Calculated properties

At the r²SCAN level, H6 Ir1 K2 Rb1 (No. 225) shows an E above hull of 17 meV/atom, a cohesive energy per atom of 2.80 eV atom⁻¹, a ρ of 3.92 g/cm³ and an energy of formation including the spin-orbit interaction of -0.443 eV atom⁻¹.
At the r²SCAN+rVV10 with HSE06 band edges level, the $\mathrm{C_{P}}$ defect in monoclinic Ba$_{2}$GeP$_{2}$ (P2$_{1}$/c, No. 14) (site multiplicity 4, Wyckoff letter e, coordinates 0.24 0.6 0.66) shows an emission bandwidth at 300 K for hole capture by a center of charge -1 of 0.23 eV.
At the r²SCAN level, trigonal TiTaCAs (P-3m1, No. 164) shows a Ti-3d N(E$_{F}$) per eV per Ti atom of 0.44, a Ta-5d N(E$_{F}$) per eV per Ta atom of 0.18, a C-2p N(E$_{F}$) per eV per C atom of 0.030, an As-4s N(E$_{F}$) per eV per As atom of 0.006 and an As-4p N(E$_{F}$) per eV per As atom of 0.060.
At the r²SCAN level, tetragonal La$_{2}$RhTl$_{8}$ (P4/mmm, No. 123) shows a La-5d N(E$_{F}$) per eV per La atom of 0.57, a La-4f N(E$_{F}$) per eV per La atom of 0.13, a Rh-4d N(E$_{F}$) per eV per Rh atom of 0.45, a Tl-6s N(E$_{F}$) per eV per Tl atom of 0.056 and a Tl-6p N(E$_{F}$) per eV per Tl atom of 0.29.
At the r²SCAN level, hexagonal Sc$_{3}$AgAl$_{3}$Sn$_{2}$ (P-62m, No. 189) shows a Sc 3d orbital occupancy per atom of 1.9, a scandium 3d band centre (filled states only, Fermi level at zero) of -1.92 eV, an Ag 4d orbital occupancy per atom of 9.7, a silver 4d band centre (filled states only, Fermi level at zero) of -6.40 eV, an Al 3p orbital occupancy per atom of 2.4 and an aluminum 3p band centre (filled states only, Fermi level at zero) of -3.71 eV.
At the r²SCAN level, YGeS (I4/mmm) shows a Bader volume averaged over Y sites of 14.6 Å^3, a Bader volume averaged over Ge sites of 23.2 Å^3 and a Bader volume averaged over S sites of 25.1 Å^3.
According to r²SCAN with HSE06 band edges, interstitial O in LaY7O12 (C2/c) has a no. of unpaired electrons for defect charge +1 of 1, a no. of unpaired electrons for defect charge 0 of 0.00 and a no. of unpaired electrons for defect charge -2 of 0.00.
According to r²SCAN, a (111) slab of Heusler HoPd2Sn (terminated by half a layer of Ho over Pd) has a work function Φ of 2.77 eV.
According to r²SCAN, hexagonal Sc$_{2}$MoB$_{6}$ (P6/mmm, No. 191) has a Sc-3d N(E$_{F}$) per eV per Sc atom of 0.17, a Mo-4d N(E$_{F}$) per eV per Mo atom of 0.53 and a B-2p N(E$_{F}$) per eV per B atom of 0.043.
According to r²SCAN, orthorhombic CaGa$_{2}$Se$_{2}$S$_{2}$ (Cccm, No. 66) (temperature: 300 K) has a lattice thermal conductivity along the a axis of 2.5 W/(m·K), a b-direction phonon thermal conductivity k$_{ph}$ of 1.1 W/(m·K) and a c-axis lattice thermal conductivity of 0.89 W/(m·K).
At the r²SCAN level, rhombohedral Li$_{6}$SeO$_{6}$ (R-3, No. 148) shows an E above hull of 4 meV/atom, a cohesive energy per atom of 4.02 eV atom⁻¹ and a ρ of 3.14 g/cm³.
At the HSE06 level, Ba2PdAu3Ga4 (P-4m2) shows a formation enthalpy of -0.64 eV atom⁻¹.
According to r²SCAN+rVV10, Zn$_{0.58}$Ga$_{0.24}$Si$_{0.18}$O$_{1.3}$ glass (remark: a learned potential made the glass) has a mean Born charge of Ga of 2.81 e, a mean Born charge of O of -1.89 e, a mean Born charge of Si of 3.14 e and a mean Born charge of Zn of 2.10 e.
At the r²SCAN+rVV10 level, monoclinic CrSbS$_{4}$ (C2/m, No. 12) shows a modulus of rigidity of 26.0 GPa, a Young's modulus (Y) of 63.8 GPa, a Poisson ratio (ν) of 0.23, a ρ of 3.97 g/cm³, a bulk modulus −V(∂P/∂V) of 27.9 GPa and a Ranganathan–Ostoja-Starzewski anisotropy index of 6.4.
According to r²SCAN+rVV10, the $\mathrm{Vac_{Ge}}$ (q = 0) defect in rhombohedral CaGeSe$_{2}$ (R-3m, No. 166) (Ge-rich) has a defect formation energy of 0.98 eV.
According to r²SCAN+rVV10, triclinic C$_{20}$H$_{12}$Br$_{5}$I (P-1, No. 2) has an EFG V$_{zz}$ (I) of 113 ×10²¹ V/m², an EFG asymmetry parameter η at the I site of 0.13, a magnitude of the I quadrupole coupling constant of 1874 MHz and a frequency of the uppermost I NQR line of 560 MHz.
According to r²SCAN, monoclinic Y$_{2}$AgF$_{8}$ (C2/m, No. 12) has a lowest zone-center optical phonon frequency (negative if imaginary) of 61.36 cm⁻¹.
According to r²SCAN+U, Y2MgVO6 (P21/c) has a slope of E$_{g}$ versus pressure of -2.2 meV/GPa, a calculated volume deformation potential of the band gap a$_{V}$ of 0.39 eV, a calculated hydrostatic deformation potential of the lowest direct gap (dE/d ln V) of 0.29 eV, a relative change in magnetic moment per unit volumetric strain, (dM/M)/(dV/V) of 0.40 and a bulk modulus −V(∂P/∂V) of 180 GPa.
At the r²SCAN level, Y6Zn5Al (Cmmm) shows a bulk modulus B of 65 GPa.
According to r²SCAN, monoclinic Ag$_{2}$Au$_{6}$Zn$_{3}$ (C2/m, No. 12) has a real part of the dielectric function at 633 nm of -18 and an imaginary dielectric function ε$_{2}$(633 nm) of 6.3.
At the HSE06 + spin-orbit coupling level, holes in the valence band of tetragonal Be$_{4}$Te$_{3}$Se (P-4m2, No. 115) shows a 900 K Seebeck coefficient when doped to 1e+18 carriers per cubic centimeter of 592 μV/K, a 900 K Seebeck coefficient when doped to 1e+19 carriers per cubic centimeter of 396 μV/K, a 900 K Seebeck coefficient when doped to 1e+20 carriers per cubic centimeter of 213 μV/K and a 900 K Seebeck coefficient when doped to 1e+21 carriers per cubic centimeter of 74 μV/K.
At the r²SCAN level, tetragonal Sc$_{4}$Co$_{3}$Ru (P4/mmm, No. 123) shows a formation enthalpy of -0.37 eV atom⁻¹.
According to r²SCAN+U, perovskite FeTiO3 (Pnma) has an energy separation to the next valence band of the same spin of 0.00 eV.
At the r²SCAN level, H8 Sr2 Th1 (No. 71) shows an effective mass of electrons along the crystallographic a axis of 0.46 m0, a conduction-band effective mass along b of 0.85 m0 and an electron effective mass along [001] of 9.6 m0.
At the r²SCAN level, Pd5Ag5Au2 (C2/m) shows an elastic stiffness C11 of 175 GPa, an elastic stiffness C12 of 127 GPa, an elastic stiffness C13 of 129 GPa, an elastic stiffness C22 of 179 GPa, an elastic stiffness C23 of 122 GPa and an elastic stiffness C33 of 177 GPa.
At the r²SCAN level, orthorhombic dicalcium germanide shows a cell parameter a of 7.648 Å, a b lattice parameter of 4.831 Å and a c-axis length of 9.004 Å. Experiment gives it a = 7.734, b = 4.834, c = 9.069 Å (diffraction, on the paper's own axes).
According to PBE0, the $\mathrm{Ta_{Sn}}$-$\mathrm{Vac_{O}}$ associate in rutile tin dioxide (P4$_{2}$/mnm, No. 136) has an E$_{b}$ ($\mathrm{Ta_{Sn}}$ (q = +1) + $\mathrm{Vac_{O}}$ (q = +2) → ($\mathrm{Ta_{Sn}}$-$\mathrm{Vac_{O}}$) (q = +3), positive = bound) of -0.78 eV and an E$_{b}$ ($\mathrm{Ta_{Sn}}$ (q = +1) + $\mathrm{Vac_{O}}$ (q = 0) → ($\mathrm{Ta_{Sn}}$-$\mathrm{Vac_{O}}$) (q = +1), positive = bound) of -0.41 eV.
At the HSE06 level, rhombohedral BaTa$_{2}$As$_{2}$O$_{11}$ (R-3m, No. 166) ((11-20)-plane biaxial strain: +2.4%, cell clamped out of plane) shows a calculated smallest direct gap of 4.290 eV.
At the r²SCAN level, Hg2V2O7 (Pnma) shows a bulk modulus B of 105 GPa.
According to r²SCAN shifted to the HSE06 gap, monoclinic FrTa(AsO$_{4}$)$_{2}$ (C2/m, No. 12) has a refractive index n along [010] at λ = 589 nm of 1.73, a n (E ∥ a, λ = 589 nm) of 1.74 and an index of refraction at 589 nm for light polarized perpendicular to the ab-plane of 1.76.
At the r²SCAN level, orthorhombic La$_{3}$PtN (Pnma, No. 62) shows an ε″ (interband, 0.5 eV) of 54, an ε″ (interband, 0.75 eV) of 34, an ε″ (interband, 1 eV) of 30, an ε″ (interband, 1.25 eV) of 24, an ε″ (interband, 1.5 eV) of 16 and an ε″ (interband, 2 eV) of 11.
According to r²SCAN, cubic NbMn$_{4}$Al (F-43m, No. 216) has a modulus of rigidity of 83.7 GPa, a Young's modulus (Y) of 202 GPa, a Poisson ratio (ν) of 0.21, a ρ of 6.99 g/cm³, a bulk modulus −V(∂P/∂V) of 115 GPa and a Ranganathan–Ostoja-Starzewski anisotropy index of 0.07.